Terbium has an electron affinity of 0.13 eV. In the gas phase, iridium has an electron affinity of 1.56 eV as a free atom. Copper's electron affinity is 1.24 eV. The measured electron affinity of selenium is 2.02 eV.